First-principles data

## ReZrSe₄ (Cmmm)
DFT-r2SCAN results
ΔHf: -0.64 eV/atom

## X2-Er₂SiO₅
DFT-r2SCAN results
me* at 13° from c: 0.50 m0
electron mass transverse to that direction: 0.53 m0

## Ra₂SrHf₂O₇ (I4/mmm), using the Ba₂SrHf₂O₇ cell parameters
DFT-HSE06 results
lowest ω_opt(Γ) (< 0 if imaginary): 31.84 cm-1

## Cs₃Mo₂Br₉ (P6₃/mmc)
r2SCAN+U+rVV10 results
average on-site plus induced spin moment μs per Mo: 3 μB

## Ni₂MnSe₃ (P2₁/m)
r2SCAN+rVV10 results
ΔHf: -0.44 eV/atom

## C₁₀H₈ (P2₁/c), under an applied pressure of 1 GPa
HSE06+D3(BJ) results
calculated minimum direct band gap: 3.954 eV
observed: C10H8 (P21/c) at ambient pressure: band gap 5.5 eV (upper end of the quoted range of measured gaps)

## VNiRhIr (Pmmm)
r2SCAN with spin–orbit coupling results
V orbital moment for magnetization along the a axis: -0.004 μB

## cubic CdF₂, under uniaxial strain of -0.75% in the [111] direction
DFT-r2SCAN results
remark: doubtful: two programs disagree under PBEsol
lattice thermal conductivity (κxx + κyy + κzz)/3 at 300 K: 5.143 W/(m·K)
in-plane (⊥ c) lattice thermal conductivity at 300 K: 5.058 W/(m·K)
lattice thermal conductivity in the c direction at 300 K: 5.314 W/(m·K)
average κL at 300 K (isotopically pure): 5.162 W/(m·K)
observed: unstrained CdF2 (Fm-3m): thermal conductivity 4.4 W/(m K) (300 K, steady-state longitudinal heat flow), thermal conductivity 4.3 W/(m K) (300 K)

## CdZn₂Te₃ (P31m)
DFT (LDA) results
mean atomic volume: 29.3 Å³/atom

## La₃YbCu₂O₈ (P4mm)
DFT-r2SCAN results
E_hull: 27 meV atom⁻¹
E_coh per atom: 5.97 eV/atom
ρ: 7.32 g/cm3
formation energy E_f calculated with spin–orbit coupling (SOC): -2.812 eV/atom

## Sr₃Pt₈Ag (R3m)
DFT-r2SCAN results
lightness (L*): 81
a*: 1
b* (CIELAB color): 7
chroma in the CIE L*a*b* colour space: 7

## Cs₂UBr₆ (Fm-3m)
DFT-HSE06 results
ΔHf: -1.87 eV/atom